Ca2GeS4 in Fddd by r²SCAN+rVV10 shifted to the HSE06 gap -> photon energy at which the direct absorption coefficient reaches 1 μm⁻¹ 3.53 eV, calculated absorption onset relative to the band gap 0.37 eV, photon energy at which the direct absorption coefficient reaches 10 μm⁻¹ 4.29 eV, direct absorption coefficient at 589 nm 0.00 per μm, η_max of an ideal 0.5 μm thick solar cell (direct transitions only) 1.0 %
ScZrN in P-6m2, no. 187 by Meep, on r²SCAN -> ER of the wire-grid polarizer (WGP) at 248 nm 23.1 dB, wire grid polarizer transmission (248 nm) 46 %
TaPd in P4/nmm, no. 129, uniaxial strain ε = -0.8% along [100] by EAM (force field) -> lowest q = 0 optical phonon frequency ν_opt (minus sign if imaginary) 113.4 cm-1
FrAu2As in Cmcm, no. 63 by r²SCAN+SOC -> SOC-corrected r2SCAN band gap 1.04 eV
Y2ScMg in P4/mmm, no. 123 by r2SCAN -> bulk elastic modulus 43 GPa
CeMg2Si2 in P4/mmm, no. 123 by r2SCAN -> imaginary part of the interband dielectric function at 3 eV 15, imaginary part of the interband dielectric function at 5 eV 9.4
pyrochlore Lu2V2O7, uniaxial strain ε = +2.4% along [110] by PBEsol+U -> magnetic moment 0.2 μB/atom [experimental value: Lu2V2O7 (Fd-3m): net moment 0.176 μB/atom (at 5 K, by magnetisation measurements, on a polycrystal)]
MgPt6Bi in P4/mmm, no. 123 by r2SCAN -> ħω_p 3.24 eV, RMS Fermi velocity 3.63 ×10⁵ m/s, ρ0λ product 19.2 ×10⁻¹⁶ Ω m², min. plasma freq. 3.13 eV, largest intraband plasma frequency 3.29 eV, ρλ along the most favorable axis 18.5 ×10⁻¹⁶ Ω m²